antiperovskite Ba3SnO [Pm-3m], -3% strain applied along the [001] axis / PBEsol / volume 30.8 Å³/atom; vs experiment: unstrained Ba3SnO (Pm-3m): volume = 32.34 Å³/atom (diffraction)
Na4ZnAs2 [R-3m] / r2SCAN / volume 26.7 Å³/atom
Ta2CoRu5 [I4/mmm] / PET-OMat-S (machine-learned potential) / volume 14.4 Å³/atom
BaO2 [Cmcm], -2.4% strain applied along the [010] axis / PBEsol / volume 19.7 Å³/atom; vs experiment: unstrained BaO2 (I4/mmm): volume = 16.52 Å³/atom (diffraction)
TaWRu4Ir2 [C2/m] / PET-MAD-S 1.6 (machine-learned potential) / volume 14.4 Å³/atom
ScTa2Ru [Immm] / r2SCAN / volume 17.4 Å³/atom
Zr3NiB3 [Cmcm] / r2SCAN / volume 12.9 Å³/atom
TlTaS2 [P63/mmc] / r2SCAN+rVV10 / volume 20.4 Å³/atom